- rock-salt GaN (Fm-3m), Nb substituting for Ga, 1 in 27: HSE (remark: doubtful: the moment doesn't fit the electron count, so bands are partly filled on this k-mesh) calculated largest spacing between adjacent energy levels near the Fermi level 1.900 eV, calculated ε(lowest unoccupied) − ε(highest occupied) 0.000 eV, net μ_spin per cell 1.25 Bohr magnetons, maximum atom-resolved spin moment 0.897 Bohr magnetons [measured: undoped GaN (P63mc): band gap 3.34 eV]
- C16H12Cl4N2 (P21/c): r²SCAN+rVV10 ΔEf -0.03 eV per atom
- XeC2O4F2 (C2/m), -4.5% equibiaxial strain in (100): r²SCAN+D3(BJ) electron effective mass 2.27 m₀
- ordered Mg0.8Hg0.2S (R3m), at T = 300 K: r²SCAN median group velocity of heat-carrying phonons along the direction of highest thermal conductivity 2.2 km/s, κ-weighted median phonon lifetime for transport along the most conductive direction 7.3 ps